Simulation summary

ordered Ge0.5Si0.5O2(001) surface (space group C2), 12.7 Å film by HSE06@PBE -> calculated smallest direct gap 5.062 eV
AlIn2P3 (space group I-4m2) by HSE06@PBE -> calculated smallest direct gap 2.095 eV
ordered Hg0.5Zn0.5S (space group P3m1) by HSE06@PBE -> calculated smallest direct gap 1.461 eV
AlBN2 (space group R3m), -3% biaxial strain in the (11-20) plane, other dimensions held by mBJ -> calculated smallest direct gap 5.370 eV
BiSb3Se3Te3, sheet, +2.4% biaxial strain in its plane by PBE -> calculated smallest direct gap 0.821 eV
BeCdSSe (space group R3m) by PW91 -> calculated smallest direct gap 1.833 eV
RbInTe2 (space group I4/mcm) by PBE0@PBE -> calculated smallest direct gap 2.808 eV
ordered Mg0.5Zn0.5Te (space group R3m) by PBE0@PBE -> calculated smallest direct gap 2.898 eV
h-BN (space group P63/mmc) by PBEsol -> calculated smallest direct gap 3.473 eV; vs expt.: BN (hexagonal (h-BN), P63/mmc): smallest direct gap = 6.45 eV (film, doped, 300 K, photocurrent excitation spectroscopy)
ZnSe, +2% uniaxial strain along [001], other dimensions held by HSE06@PBE -> calculated smallest direct gap 2.246 eV; vs expt.: unstrained ZnSe (F-43m): band gap = 2.82 eV
Zn2MgO3 (space group I-4m2) by HSE06@PBE -> calculated smallest direct gap 3.237 eV; vs expt.: Zn2MgO3 (alloy, P63mc): band gap = 3.99 eV (film, optical transmission)
Zr2PbSnO6 (space group P4/mmm) by HSE06@PBE -> calculated smallest direct gap 3.112 eV
rock salt PbSe (space group Fm-3m), +3% uniaxial strain along [001] by HSE06@PBE -> calculated smallest direct gap 0.602 eV; vs expt.: unstrained PbSe (rocksalt, Fm-3m): smallest direct gap = 0.29 eV (300 K)
cubic perovskite TaKO3, -2.4% biaxial strain in the (001) plane by SCAN -> calculated smallest direct gap 3.247 eV; vs expt.: unstrained TaKO3 (Pm-3m): smallest direct gap = 4.15 eV (295 K, spectroscopic ellipsometry)
CdCl2 (space group R-3m), +2.4% biaxial strain in the (0001) plane, other dimensions held by HSE06@PBE -> calculated smallest direct gap 4.748 eV; vs expt.: unstrained CdCl2 (R-3m): band gap = 6.4 eV (single crystal, near-normal-incidence reflectance)
NaCl, at 4 GPa by HSE06 -> calculated smallest direct gap 7.136 eV; vs expt.: NaCl (Fm-3m) at ambient pressure: band gap = 9.0 eV (approximate, optical absorption)
cubic ZrBaO3, at 1.5 GPa by HSE06 -> calculated smallest direct gap 4.976 eV; vs expt.: ZrBaO3 (cubic perovskite, Pm-3m) at ambient pressure: smallest direct gap = 4.86 eV (UV-visible transmittance)
C (space group Fd-3m), -1.6% biaxial strain in the (001) plane by PBE0 -> calculated smallest direct gap 7.654 eV; vs expt.: unstrained C (diamond, Fd-3m): smallest direct gap = 7.3 eV (Γ25'v to Γ15c)
ordered ZnSe0.5Te0.5 (space group P3m1) by PBEsol -> calculated smallest direct gap 0.468 eV; vs expt.: ZnSe0.5Te0.5 (alloy, F-43m): band gap = 2.3 eV
rutile SnO2, -3% biaxial strain in the (001) plane, other dimensions held by GW (G₀W₀@PBE) -> calculated smallest direct gap 3.179 eV; vs expt.: unstrained SnO2 (P42/mnm): band gap = 3.5 eV (approximate)
PtHfS4 (space group P2/m), +1% biaxial strain in the (100) plane by GW (G₀W₀@PBE) (remark: doubtful: the step to a band edge, which was taken from another method's bands, may not hold here) -> calculated smallest direct gap 1.481 eV
Cd4BeSe2Te3 (space group Cm) by LDA -> calculated smallest direct gap 0.434 eV
zinc-blende CdSe (space group F-43m) by GW (G₀W₀@PBE) -> calculated smallest direct gap 1.265 eV; vs expt.: band gap = 1.7 eV (sphalerite, 300 K, direct)
layered CoLiO2 by HSE06 -> calculated smallest direct gap 4.168 eV
zinc blende ZnS, +1.5% uniaxial strain along [111], other dimensions held by PW91 -> calculated smallest direct gap 2.107 eV; vs expt.: unstrained ZnS (sphalerite, F-43m): band gap = 3.6 eV
MoWS2Se2 (space group P3m1) by HSE06@PBE -> calculated smallest direct gap 1.672 eV; vs expt.: MoWS2Se2 (alloy, P63/mmc): optical gap = 1.74 eV (nanostructure, UV-Vis absorbance)
AlScYN3(11-20) surface (space group P3m1), 4.7 Å film by PBE -> calculated smallest direct gap 0.662 eV
AlPO4 (space group I-4), at 8 GPa by PBEsol -> calculated smallest direct gap 6.442 eV
TeSe5(100) surface (space group C2), 10.5 Å film by PBE0@PBE -> calculated smallest direct gap 2.180 eV
hexagonal LaCl3 (space group P63/m) by WC -> calculated smallest direct gap 3.976 eV; vs expt.: band gap = 7.0 eV
rock-salt BaO (space group Fm-3m) by AM05 -> calculated smallest direct gap 2.038 eV; vs expt.: smallest direct gap = 3.98 eV (NaCl type, single crystal, 2 K, direct gap at X point)
SnGeSi2O8 (space group P1), +3% biaxial strain in the (001) plane by r2SCAN -> calculated smallest direct gap 3.674 eV